{"compound": "Li2BeGe", "space_group": "P6_3/mmc", "method": "linear response in PBEsol", "λ": 0.24}
{"compound": "MgAl2Te4", "space_group": "R-3m", "method": "optB86b-vdW", "magnetic moment [μB per atom]": 0.00}
{"compound": "SrY2Te4", "space_group": "P2/m", "method": "HSE06", "computed lowest direct bandgap [eV]": 1.34}
{"compound": "alpha-Co", "space_group": "P6_3/mmc", "system": "-1% (0001) biaxial strain", "experiment": "unstrained Co (P63/mmc): volume = 11.08 Å³/atom (diffraction)", "method": "PBEsol", "volume per atom [A^3/atom]": 10.2}
{"compound": "Zr", "space_group": "P6_3/mmc", "experiment": "Zr (Im-3m): volume = 23.72 Å³/atom (diffraction)", "method": "r2SCAN", "volume per atom [A^3/atom]": 23.4}
{"compound": "CrOCl", "space_group": "Pmmn", "method": "r2SCAN+U+rVV10", "remark": "the magnetic order is undecided", "magnetic moment [μB per atom]": 1.00}
{"compound": "HgZn2Se2Te", "space_group": "P3m1", "method": "PBEsol", "mass per unit volume [g/cc]": 6.489, "avg. NN distance rNN [Å]": 2.496, "cell length a [Å]": 4.206, "length of lattice vector c [Å]": 10.30, "mean bond length between the Hg site and its 4 nearest neighbours [Å]": 2.672}
{"compound": "YCuSeS", "space_group": "P3m1", "method": "r2SCAN", "volume per atom [A^3/atom]": 21.8}
{"compound": "demicheleite-(I) (BiSI)", "system": "(0 1 0) surface plane, 8.3 Å thick", "experiment": "BiSI (Pnma): surface electron affinity = 4.3 eV (film, nanostructure, UPS ionisation energy minus optical gap)", "method": "r2SCAN", "conduction band minimum below the vacuum level [eV]": 3.89}
{"compound": "LiCa2BC2", "space_group": "P4_2/mnm", "method": "r2SCAN", "ΔEf [eV per atom]": -0.19}
{"compound": "CdSnTe3", "space_group": "R3m", "method": "MACE-MPA-0 (machine-learned potential)", "min. optical phonon freq. at Γ (imag. as negative) [cm⁻¹]": -25.91}
{"compound": "Tl2BiInO4", "space_group": "P2/c", "method": "HSE06", "computed bandgap [eV]": 0.97}
{"compound": "TiTaNb2", "space_group": "Fm-3m", "method": "PET-MAD-S 1.6 (machine-learned potential)", "min. optical phonon freq. at Γ (imag. as negative) [cm⁻¹]": 127.2}
{"compound": "Li2O2", "space_group": "P-6m2", "experiment": "Li2O2 (P63/mmc): optical gap = 3.0 eV (powder, 295 K, UV/Vis diffuse reflectance)", "method": "HSE06", "computed bandgap [eV]": 4.18}
{"compound": "RbK3Se2", "space_group": "P4_2/mcm", "method": "HSE06", "magnetic moment [μB per atom]": 0.00}
{"compound": "CaMgIrH5", "space_group": "P4/nmm", "method": "r2SCAN", "computed bandgap [eV]": 0.85}